Calculated properties

Formula; Symmetry; System; Theory; Remark; Result; observed
orthorhombic Y2W3O12; -; Y-site Pr, in the growth that favours it most; r2SCAN with HSE06 band edges; -; formation energy with Fermi level in mid gap 0.56 eV; -
Cs4SrNp3O12; Im-3m; -; r2SCAN; -; mean electron mass 3.60 m_e; -
KLiSeO4; F-43m, cubic; -; MACE-MPA-0+D3(BJ) (machine-learned potential); -; lowest optical phonon at the zone centre (negative if imaginary) -150.8 cm⁻¹; -
Y3ONS2; C2/m, monoclinic; holes; HSE06+SOC; -; "Seebeck coefficient at 900 K (doping 1e+18 per cm³) 698 μV/K; Seebeck coefficient at 900 K (doping 1e+19 per cm³) 500 μV/K; Seebeck coefficient at 900 K (doping 1e+20 per cm³) 305 μV/K; Seebeck coefficient at 900 K (doping 1e+21 per cm³) 136 μV/K"; -
NbPd3/Ge(100) Schottky junction; -; -; r2SCAN; -; interface energy 0.24 J/m²; -
Ba5SrO6; C2/m, monoclinic; O vacancy, site 8j at 0.24 0.34 0.74; r2SCAN with HSE06 band edges; further charges may be stable; "unpaired electrons (charge +2) 0.00; unpaired electrons (charge +1) 1"; -
In2Ga3; R-3m; -; r2SCAN; -; "absorption of a small sphere in water (400 to 700 nm) 2.9 μm²/μm³; absorption of a small sphere in water (700 to 1350 nm) 0.81 μm²/μm³"; -
BaTi2O5; Pnma, orthorhombic; -; r2SCAN; -; "lattice constant a 10.28 Å; lattice constant b 3.925 Å; lattice constant c 10.93 Å; density 4.716 g/cm³; mean distance to the nearest neighbour 1.944 Å; shortest distance from O to its first shell of neighbours 1.748 Å"; "a = 10.238, b = 3.927, c = 10.928 Å (diffraction, on the paper's own axes); BaTi2O5 (monoclinic, C2): density = 5.2 g/cm³ (single crystal)"